First-principles data

| formula | symmetry | case | method | remark | result | measured |
|---|---|---|---|---|---|---|
| Sc2SbTe | R3m | - | SCAN+rVV10 | - | density of states N(E) averaged over approximately E_F ± 0.2 eV 0.650 states/eV per atom; Fermi velocity averaged over the Fermi surface 3.076 10⁵ m/s; energy per atom referenced to the R-3m structure 45.73 meV/atom | - |
| BiAsSe₃ | P2₁/m | - | HSE06 hybrid DFT | - | calculated E_g^dir 1.19 eV; calculated fundamental gap including spin–orbit effects 0.66 eV; calculated minimum direct band gap with spin-orbit coupling 1.00 eV | - |
| Ba₃SeS₂ | P-3m1 | for T = 300 K | r²SCAN+rVV10 | - | a-axis lattice thermal conductivity 4.7 W m⁻¹ K⁻¹; lattice thermal conductivity along the b axis 4.7 W m⁻¹ K⁻¹; κ_lat (c axis) 5.2 W m⁻¹ K⁻¹ | - |
| FeW₄(N₂)₂(N₃)₂₂Br | P1 | - | HSE06 hybrid DFT | - | calculated E_g 0.5 eV | - |
| BaCdO₂ | P3₁21 | - | TASK | - | calculated E_g^dir − E_g (TASK) 0.01 eV | - |
| CdCl2-type nickel chloride | R-3m | - | PET-OMat (a learned potential that was trained on PBE), at its own relaxed structure and not DFT's | - | volume per atom 22 Å^3/atom | volume = 20.31 Å³/atom (diffraction) |
| Ga₄GeSb₂Te | I-42m | O substituting for Sb, under the most favorable growth conditions for the defect | r²SCAN+rVV10 with HSE06 band edges | - | ΔH_f (E_F = E_VBM + E_g/2) 2.30 eV | - |
| beta-KBiP₂Se₆ | - | - | r²SCAN and r²SCAN+rVV10 | - | refractive index for light polarized at θ = 10° from z and φ = 180° from x 2.597; refractive index for light polarized at θ = 80° from z and φ = 0° from x 2.719; refractive index for light polarized along the b axis 2.849 | - |
| C16H13BrFN3O2S | P-1 | - | r²SCAN+rVV10 | - | volume per atom 11 Å^3/atom | - |
| Ir₄Zn₃Ga | I4/mmm | - | r2SCAN meta-GGA | - | iridium 5d density of states at the Fermi energy per eV per iridium atom 0.52; zinc 3d density of states at the Fermi energy per eV per zinc atom 0.028; gallium 4s density of states at the Fermi energy per eV per gallium atom 0.035; gallium 4p density of states at the Fermi energy per eV per gallium atom 0.17 | - |
| gallium antimonide (GaSb) | P4₂/mnm | - | r2SCAN meta-GGA | - | r2SCAN band gap before spin-orbit correction 0.43 eV | GaSb (F-43m): band gap = 0.67 eV |
| B22P3S4 | P-3m1 | - | r2SCAN meta-GGA | - | density ρ 2.51 g/cc; decomposition energy ΔE_d (compound minus competing phases) 9 meV/atom; cohesive energy 5.81 eV per atom | - |
| MgZn4Se5 | I-4m2 | -1.5% biaxial strain in the (001) plane | DFT (PBEsol) | - | minimum optical phonon frequency ω_min at the Γ point (imaginary modes negative) 44.32 cm-1; one-third of the trace of the high-frequency dielectric tensor 6.785; long-wavelength refractive index n_∞ averaged over polarisation directions 2.605; refractive index difference n_e − n_o -0.011 | - |
| Cs2MgZnSTe2 | Cm | - | DFT (PBEsol) | doubtful | CBM effective mass 0.25 m0 | - |
| Ti₅Tc₃ | P4/mmm | - | r2SCAN meta-GGA | - | volume per atom 16 Å^3/atom | - |
| Ni₂IrCu | Cmmm | - | r2SCAN meta-GGA | - | bare conduction-electron plasma energy E_p 5.77 eV; minimum principal-axis bare plasma energy ħω_p,min 4.97 eV; lowest plasmon excitation energy 16.53 eV; negative of the ratio of the real to the imaginary part of the permittivity at 633 nm 0.62; total solar absorptance of an opaque surface 27 %; visible transmittance T_vis at a film thickness of 10 nm 18 % | - |
| SrGa₂Te₄ (011) surface | Cccm | outermost layer 2 Te, subsurface SrGa₂ | r²SCAN+rVV10 | - | outward displacement of the outermost Te atoms relative to the slab centre 0.11 Å | - |
| Y₄ZrSb₅ | I4/mmm | - | r²SCAN+rVV10 | - | interband contribution to ε_2 at 0.5 eV 19; interband contribution to ε_2 at 0.75 eV 12; interband contribution to ε_2 at 1 eV 12; interband contribution to ε_2 at 1.25 eV 11; interband contribution to ε_2 at 1.5 eV 12; interband contribution to ε_2 at 2 eV 11 | - |
| BaSrCuO₂Se | I4/mmm | ε_biax = +1% in the (001) plane | PET-MAD-S 1.6 (machine-learned potential) | - | minimum optical phonon frequency ω_min at the Γ point (imaginary modes negative) 81.50 cm-1 | - |
| Zr₆Si₂BC | Amm2 | superlattice with a 2 + 2 repeat | r²SCAN-L | - | density of states N(E) averaged over approximately E_F ± 0.4 eV 0.690 states/eV per atom | - |
| Ba19In9N9 | C2/m | (100) surface, ending in 2 Ba over N | r²SCAN+rVV10 | - | electron work function 2.3 eV | - |
| Ba₂AuAlO₄ | P4/mmm | - | MACE-MPA-0 (machine-learned potential) | - | minimum optical phonon frequency ω_min at the Γ point (imaginary modes negative) -75.01 cm-1 | - |
| BaLaAlO4 | P212121 | (010) surface, ending in half a plane of La2O2 over BaO, pattern: 1 of 2 that end so, from the bulk band edges | r2SCAN meta-GGA | - | surface electron affinity (EA) -0.7 eV | - |
| Pr₂MgIr₂ | Immm | - | r2SCAN meta-GGA | 4f moments left out | net magnetization 0.0 Bohr magnetons per atom | - |
| NaLiSnF₆ | P-31c | - | r2SCAN meta-GGA | - | magnitude of e²qQ/h at the Li site 0.040 MHz; highest ν_NQR(Li) 0.020 MHz; principal component of the electric field gradient at the tin site 3.77 ×10²¹ V/m²; asymmetry parameter η of the Sn EFG tensor 0.00; principal component of the electric field gradient at the fluorine site 10.6 ×10²¹ V/m²; asymmetry parameter η of the F EFG tensor 0.26 | - |
| C3H12BiCl3N6S3 | Cc | - | r²SCAN+rVV10 | - | ΔE_hull 79 meV/atom; cohesive energy 3.84 eV per atom; density ρ 2.42 g/cc; formation energy per atom including spin-orbit coupling -0.406 eV per atom | - |
| ordered Y₂Se₀.₅S₂.₅ | Immm | - | r²SCAN+rVV10 | - | volume per atom 25 Å^3/atom | - |
| AgIn₂PSe₂ | I-4m2 | Ag-site vacancy | HSE06 hybrid DFT | - | acceptor level (0/1-) above E_v 0.06 eV; acceptor level (0/1-) below E_c 0.80 eV | - |
| BeSnAsP | Cc | - | r²SCAN+SOC | The undoped crystal's own electrons and holes change the coefficient by 10 μV/K or more up to 10¹⁸ per cm³ at 900 K, and the second set's often at heavier doping and lower temperature too. Those values hang on the gap, and on giving electrons and holes the same relaxation time. r2SCAN usually makes a gap too narrow. HSE06 gives these bands a gap of 1.34 eV | intrinsic electrical conductivity divided by the relaxation time at 600 K 0.00046 ×10¹⁸ per Ω m s; intrinsic electrical conductivity divided by the relaxation time at 900 K 0.021 ×10¹⁸ per Ω m s | - |
| Pd₅Al₂Ge | Pbam | - | r2SCAN meta-GGA | - | interband contribution to ε_2 at 0.5 eV 100; interband contribution to ε_2 at 0.75 eV 55; interband contribution to ε_2 at 1 eV 37; interband contribution to ε_2 at 1.25 eV 20; interband contribution to ε_2 at 1.5 eV 14; interband contribution to ε_2 at 2 eV 15 | - |
| Mg₂Al₂S₅ | P-3m1 | - | HSE06 hybrid DFT | - | calculated E_g^dir 3.19 eV | - |
| Co₂AlSi | Fm-3m | ε_biax = +0.8% in the (110) plane | r2SCAN meta-GGA | - | minimum optical phonon frequency ω_min at the Γ point (imaginary modes negative) 242.3 cm-1 | - |